Calculated properties

rhombohedral Ni$_2$YSbO$_6$ [R3], T = 600 K by r²SCAN+U => phonon thermal conductivity along the a axis 4.2 W/(m K), κ$_L$ along b 4.2 W/(m K), phonon thermal conductivity parallel to c 4.3 W/(m K)
defect chalcopyrite zinc indium telluride, T = 300 K by r²SCAN+rVV10 => phonon thermal conductivity along the a axis 3.6 W/(m K), κ$_L$ along b 3.6 W/(m K), phonon thermal conductivity parallel to c 3.4 W/(m K) [expt.: thermal conductivity 2.1 W/(m K) (300 K)]